Calculations on antiperovskite SnSr3O (Pm-3m) with r²SCAN+rVV10 yield a scattering efficiency of the strongest Raman-active phonon of 0 ×10⁻⁹ per cm per sr and a Raman scattering efficiency integrated over the whole spectrum of 0 ×10⁻⁹ per cm per sr.

With r²SCAN+rVV10, we obtain for tetragonal BiAgSr2 (P4/mmm) a width of the photon-energy range with hyperbolic dispersion of 0.00 eV and a mean ε2 over 800–2500 nm (interband only, no Drude term) of 17.

Calculations on rhombohedral LaAlO3 (R-3c) (+1.5% shear strain between [1-100] and [11-20]) with DFT (PBEsol) yield a lowest q = 0 optical phonon frequency ν_opt (minus sign if imaginary) of 45.37 cm⁻¹, an average ε∞ of 4.778 and a n∞ (orientational average) of 2.186. As measured, unstrained LaAlO3 (R-3c) has a refractive index of 2 (at 1240 nm, spectroscopic ellipsometry). As measured, unstrained LaAlO3 (perovskite, R-3c) has an electronic permittivity of 4.51 (single crystal, FTIR reflectivity with factorized TO-LO fit).

Calculations on CH4 (I-43m) with r²SCAN+D3(BJ) (remark: without LO-TO splitting) yield a highest Γ-point phonon frequency of 3151 cm⁻¹.

With DFT (PBEsol), we obtain for trigonal ZnIr2Mg3Si2 (P3m1) a lowest q = 0 optical phonon frequency ν_opt (minus sign if imaginary) of 82.79 cm⁻¹, an ab-plane electron-phonon resistivity at 300 K of 6.478 μΩ cm, an electron-phonon interaction constant lambda of 0.233 and an electronic MFP λe (T = 300 K) of 20.86 nm.

Calculations on rhombohedral MoV4 (R-3m) (8 GPa) with r2SCAN meta-GGA yield a lowest q = 0 optical phonon frequency ν_opt (minus sign if imaginary) of 218.8 cm⁻¹.

Calculations on orthorhombic ZrS3 (zirconium trisulfide) (Cmcm) with r²SCAN and r²SCAN+rVV10 yield a highest LO frequency of the IR-active modes of 533 cm⁻¹.

Calculations on trirutile WNbLiO6 with r2SCAN meta-GGA yield an enthalpy of formation of -2.58 eV/atom.

With DFT (PBEsol), we obtain for orthorhombic AlCuPt2 (Pmmm) a lowest q = 0 optical phonon frequency ν_opt (minus sign if imaginary) of 88.17 cm⁻¹, an electron-phonon interaction constant lambda of 0.152 and an electronic MFP λe (T = 300 K) of 28.25 nm.

With r2SCAN meta-GGA, we obtain for rhombohedral Sn2Zn2Mg2La (R-3m) an interband part of Im ε(ω) at a photon energy of 0.5 eV of 37, an interband part of Im ε(ω) at a photon energy of 0.75 eV of 27, an interband part of Im ε(ω) at a photon energy of 1 eV of 30, an interband part of Im ε(ω) at a photon energy of 1.25 eV of 34, an interband part of Im ε(ω) at a photon energy of 1.5 eV of 27 and an interband part of Im ε(ω) at a photon energy of 2 eV of 27.

Calculations on rhombohedral Co3Al3Ti2 (R-3m) (lattice fixed to that of Ti2Al3Pt3) with r2SCAN meta-GGA (remark: doubtful: the average over energy may be far from the value at the Fermi level itself, and can even change the other way) yield a mean density of states in a window of roughly ±0.4 eV centred on EF of 0.809 states/eV per atom.

With r2SCAN meta-GGA, we obtain for rhombohedral AlGa2AgSc4 (R-3m) a ρλ product along the least favorable axis of 19.7 ×10⁻¹⁶ Ω m².